Calculated properties

Na2Mn3O7 (space group P-1)
functional: r2SCAN+U
effective electron mass at 12° to the c direction: 1.8 mₑ
conduction-band effective mass at 21° from [111]: 2.2 mₑ
conduction-band effective mass at 12° from [1−10]: 3.3 mₑ

rubidium potassium oxide Rb5KO3 (space group P2/m, monoclinic)
functional: r2SCAN+rVV10
electron effective mass for density of states calculations: 0.37 mₑ
N_C (300 K): 5.7e+18 cm^-3
energy separation between the two lowest conduction bands: 0.80 eV
hole eff. mass: 5.2 mₑ
valence-band density-of-states effective mass: 6.1 mₑ
N_v at room temperature: 3.8e+20 cm^-3

Al4(P2S6)3 (space group C2, monoclinic), conduction electrons
functional: HSE06+SOC
peak relaxation-time-normalized power factor at room temperature: 12 ×10¹⁰ W/(m K² s)
peak relaxation-time-normalized power factor at 600 K: 31 ×10¹⁰ W/(m K² s)
peak relaxation-time-normalized power factor at 900 K: 46 ×10¹⁰ W/(m K² s)

yttrium scandium oxide YScO3 (space group Ibca, orthorhombic), p-type carriers
functional: HSE06+SOC
peak relaxation-time-normalized power factor at room temperature: 12 ×10¹⁰ W/(m K² s)
peak relaxation-time-normalized power factor at 600 K: 15 ×10¹⁰ W/(m K² s)
peak relaxation-time-normalized power factor at 900 K: 17 ×10¹⁰ W/(m K² s)

K2HgSiS3Se (space group Cm, monoclinic)
functional: PBEsol
static ε_r: 10.6

C5H7Cl4N2Sb (space group P2_1/c, monoclinic)
functional: r2SCAN+rVV10
average volume per atom: 13.9 Å3/atom
observed: volume 14.32 Å³/atom (200 K, diffraction)

ScSbRu2O6 (space group C2/m)
functional: MACE-MPA-0 (machine-learned potential)
remark: without LO-TO splitting
highest phonon wavenumber at q = 0 (without LO–TO splitting): 829 1/cm

VAg2Au8 intermetallic (space group P-1, triclinic)
functional: r²SCAN
absolute value of the spin moment μ_S at the V site (SOC included): 2.41 μB

lithium silver carbide LiAgC2 (space group P-6m2, hexagonal)
functional: r²SCAN
average QTAIM charge of Li: 0.90 e
average QTAIM charge of Ag: 0.36 e
average QTAIM charge of C: -0.63 e

MgGaBi2 intermetallic (space group P4/mmm, tetragonal)
functional: r2SCAN+rVV10
reflectivity at 450 nm: 74 %
reflectivity at 550 nm: 62 %
reflectivity at 633 nm: 65 %
reflectivity at 650 nm: 67 %

C3H5ClN4O4 (space group P2_1/c, monoclinic)
functional: r2SCAN+rVV10
electron effective mass for density of states calculations: 8.8 mₑ
N_C (300 K): 6.5e+20 cm^-3
energy separation between the two lowest conduction bands: 0.00 eV
hole eff. mass: 29 mₑ
valence-band density-of-states effective mass: 18 mₑ
N_v at room temperature: 2e+21 cm^-3

LaNi2SbC (space group Cmcm, orthorhombic)
functional: r²SCAN
lowest Γ-point phonon frequency excluding acoustic modes (imaginary reported as negative): 74.75 1/cm

Hf4SiC2As (space group P-6m2, hexagonal)
functional: r²SCAN
interband contribution to ε_2 at 3 eV: 12
interband contribution to ε_2 at 5 eV: 8.6

ordered Ga1.5Al0.5O3 (space group R-3, rhombohedral), substitutional Ho impurity at the Ga site (Ho_Ga), site 6c at 0 0 0.18
functional: r2SCAN with HSE06 band edges
E_ZPL (electron capture, initial charge +1): 4.38 eV
reorganization energy for electron capture by the q = +1 defect: 1.40 eV
mean phonon energy E_ph for capture of an electron by the +1 charge state: 59 meV
lower-bound Huang-Rhys factor for capture of an electron by the defect with charge +1: 23.9
classical barrier for nonradiative electron capture in the +1 charge state: 1.58 eV
luminescence peak if a centre of charge +1 captures an electron radiatively: 2.98 eV

Ga6BP6Sb (space group R3m)
functional: r²SCAN
ρ: 4.342 g/cm3
nearest-neighbor distance averaged over all atoms: 2.299 angstrom
cell length a: 3.838 angstrom
length of lattice vector c: 66.25 angstrom
average B-site bond length (4 nearest neighbors): 2.209 angstrom

BaCoSiO6 (space group P312)
functional: PBEsol+SOC
remark: not the ground state
calculated bandgap: 0.00 eV

monoclinic HfO2 (space group P21/c), La on Hf's site next to W on Hf's site
functional: HSE06
net magnetic moment of the defect with charge +2: 1 μB
net magnetic moment of the defect with charge +1: 0 μB
net magnetic moment of the defect with charge 0: 1 μB
net magnetic moment of the defect with charge -1: 2 μB
net magnetic moment of the defect with charge -2: 3 μB

Hf4N2O5 (space group I4cm)
functional: WC
calculated bandgap: 2.72 eV

Sr3Pt4Al4 (space group Cmcm)
functional: r²SCAN
resistivity–mean free path product along the worst axis: 31.0 ×10⁻¹⁶ Ω m²

Y2Cu3AuAl4 intermetallic (space group P-4m2, tetragonal)
functional: r²SCAN
K_0: 103 GPa

Cs2CuCdBr6 (space group I4/mmm)
functional: HSE06
magnitude of the largest Cu magnetic moment within atomic spheres: 0.55 μB

Cd2SnSiAs4 (space group I-4, tetragonal)
functional: r2SCAN+rVV10 and r2SCAN
strongest infrared line wavenumber: 377 1/cm
intensity of the strongest IR band: 570 km/mol
sum of IR intensities: 1635 km/mol
highest infrared-active longitudinal optical mode frequency: 385 1/cm

La4RhGa intermetallic (space group C2/c, monoclinic)
functional: r²SCAN
La 5d partial density of states at the Fermi level per eV per La atom: 0.78
La 4f partial density of states at the Fermi level per eV per La atom: 0.083
Rh 4d partial density of states at the Fermi level per eV per Rh atom: 0.22
Ga 4s partial density of states at the Fermi level per eV per Ga atom: 0.036
Ga 4p partial density of states at the Fermi level per eV per Ga atom: 0.41

Ca2NiAl3 intermetallic (space group P6_3/mmc, hexagonal)
functional: r²SCAN
formation energy per atom: -0.39 eV per atom